At the rev-vdW-DF2 level, NH4OF5 (Fmm2) shows a volumetric mass density of 1.59 g/cc and a signed distance to the hull of all other phases (positive above) of 11 meV per atom.
According to r2SCAN, K₂Hf₄O₉ (R-3m, #166) has a volumetric mass density of 6.86 g/cc, a signed distance to the hull of all other phases (positive above) of 82 meV per atom and a cohesive energy per atom of 6.84 eV/atom.
At the r2SCAN level, CuZnGa₄S₈ (P1, #1) shows a volumetric mass density of 3.79 g/cc, a signed distance to the hull of all other phases (positive above) of 44 meV per atom and a cohesive energy per atom of 3.63 eV/atom.
At the r2SCAN level, NaPd₂PtCd₂ (P4/mmm, #123) shows a volumetric mass density of 10.38 g/cc, a signed distance to the hull of all other phases (positive above) of 124 meV per atom, a cohesive energy per atom of 3.14 eV/atom and a density of states at the Fermi energy of 0.24 per eV per atom.
In the lab, YNiSb (F-43m) shows a = 6.312 Å (diffraction). At the PBEsol level, YNiSb (F-43m) shows a volumetric mass density of 7.252 g/cc, a mean nearest-neighbour distance of 2.716 Å, a lattice parameter along the a axis of 6.272 Å and an Y-site bond length averaged over the 4 nearest neighbours of 2.716 Å.
At the PBE level, BaNdCuSe3 (Cmcm) shows a volumetric mass density of 5.85 g/cc and a signed distance to the hull of all other phases (positive above) of -56 meV per atom.
At the r2SCAN level, Ce₂CrMoO₆ (P2₁/c, #14) shows a volumetric mass density of 7.07 g/cc, a signed distance to the hull of all other phases (positive above) of 66 meV per atom and a cohesive energy per atom of 6.36 eV/atom.
According to r2SCAN+rVV10, antimony mononitride (SbN) (Pmn2₁, #31) has a volumetric mass density of 5.99 g/cc and a cohesive energy per atom of 3.49 eV/atom.
According to r2SCAN+D4, Sc₂O₂ICl (Pmm2, #25) has a volumetric mass density of 3.76 g/cc and a signed distance to the hull of all other phases (positive above) of 30 meV per atom.
At the r2SCAN level, Ga2Al4Si5P5 (R3m) shows a volumetric mass density of 2.74 g/cc, a signed distance to the hull of all other phases (positive above) of 42 meV per atom, a cohesive energy per atom of 4.17 eV/atom and a density of states at the Fermi energy of 0.12 per eV per atom.
According to r2SCAN+rVV10, half-Heusler ScPtSb (F-43m) has a volumetric mass density of 9.47 g/cc, a signed distance to the hull of all other phases (positive above) of -250 meV per atom and a cohesive energy per atom of 5.67 eV/atom.
According to r2SCAN, BeCN2 (Pc) (no spin) has a volumetric mass density of 2.19 g/cc and a cohesive energy per atom of 5.84 eV/atom.
At the r2SCAN level, Th₂PON (Amm2, #38) shows a volumetric mass density of 8.61 g/cc, a signed distance to the hull of all other phases (positive above) of 66 meV per atom and a cohesive energy per atom of 7.09 eV/atom.
When ThV2O7 (β, Pnnm) is measured, the density is 5.15 g/cm³. At the r2SCAN level, ThV₂O₇ (P6₃/mmc, #194) shows a volumetric mass density of 3.22 g/cc, a signed distance to the hull of all other phases (positive above) of 20 meV per atom and a cohesive energy per atom of 6.53 eV/atom.
According to PBEsol, TaIrCu₂ (P4/mmm, #123) has a volumetric mass density of 15.10 g/cc, a mean nearest-neighbour distance of 2.624 Å, a lattice parameter along the a axis of 3.710 Å, a lattice constant c of 3.996 Å and a Cu-site bond length averaged over the 12 nearest neighbours of 2.692 Å.
At the r2SCAN level, AcBO₃ (Pnma, #62) shows a volumetric mass density of 7.01 g/cc, a signed distance to the hull of all other phases (positive above) of -145 meV per atom and a cohesive energy per atom of 7.01 eV/atom.